Q: What does r²SCAN + spin-orbit coupling give for electrons in the conduction band of calcite-type gallium orthoborate in R-3c, #167?
A: The thermopower S with 1e+18 carriers/cm³ at 600 K is -531 uV/K, the thermopower S with 1e+19 carriers/cm³ at 600 K is -334 uV/K, the thermopower S with 1e+20 carriers/cm³ at 600 K is -153 uV/K and the thermopower S with 1e+21 carriers/cm³ at 600 K is -42 uV/K.

Q: What does r²SCAN+rVV10 give for rhombohedral indium(II) telluride (InTe) in R-3m, #166 (at T = 300 K)?
A: The wavenumber below which modes carry 50% of the heat in a polycrystal with 100 nm grains is 37 cm^-1 and the wavenumber below which modes carry 90% of the heat in a polycrystal with 100 nm grains is 66 cm^-1.

Q: What does DFT-r2SCAN give for orthorhombic Sc2AuSe in Cmcm, #63?
A: The EFG V_zz (Se) is 3.54 ×10²¹ V/m² and the selenium electric field gradient (EFG) asymmetry parameter is 0.29.

Q: What does r²SCAN+rVV10 give for trigonal RbErGeBr6 in P312, #149?
A: The effective hole mass parallel to the ab plane is 8.1 mₑ and the hole effective mass along the c axis is 10 mₑ.

Q: What does r²SCAN+rVV10 give for AuRhF6 in C2/m?
A: The m_dh* is 11 mₑ, the 300 K effective density of valence-band states N_V is 8.8e+20 cm⁻³ and the energy spacing of the two uppermost valence bands is 0.13 eV.

When unstrained GaAs (F-43m) is measured, the highest zone-centre phonon is 267.5 cm⁻¹ (zone-centre TO phonon).
Q: What does GFN1-xTB (tight binding) give for zinc-blende GaAs in F-43m (+1.2% uniaxial strain along [111]) (remark: without LO-TO splitting)?
A: The ω_max(Γ) is 212 cm^-1.

Task: estimate the r²SCAN+rVV10 result for orthorhombic FrGdZnTe3 in Cmcm, #63.
Answer: hull distance 0.0 meV per atom, mass density 6.23 g cm⁻³ and formation enthalpy with spin-orbit coupling -1.269 eV per atom

Task: estimate the DFT-PBEsol result for tetragonal Pd4GeSi in P4/mmm, #123.
Answer: minimum optical phonon frequency ω_min at the Γ point (imaginary modes negative) 102.3 cm^-1

Q: What does DFT-r2SCAN give for tetragonal YCu4Al8 in I4/mmm, #139?
A: The mass density is 4.77 g cm⁻³, the energy above the lowest-energy combination of other phases is -6 meV per atom, the cohesive energy is 4.07 eV per atom and the DOS at E_F is 0.25 per eV per atom.

Q: What does HSE06 + spin-orbit coupling give for tetragonal Cu2MgSnTe4 in I-42m, #121?
A: The intrinsic σ/τ at 600 K is 0.0036 ×10¹⁸ per Ω m s and the intrinsic σ/τ at 900 K is 0.074 ×10¹⁸ per Ω m s.

Q: What does r²SCAN+D3(BJ) give for monoclinic TeSe2 in C2, #5 (+1.6% [010] uniaxial strain, lateral dimensions fixed)?
A: The minimum optical phonon frequency ω_min at the Γ point (imaginary modes negative) is 100.5 cm^-1.

Task: estimate the DFT-r2SCAN result for In3Ga3Sn8 in Immm.
Answer: calculated VBM–CBM gap 0.00 eV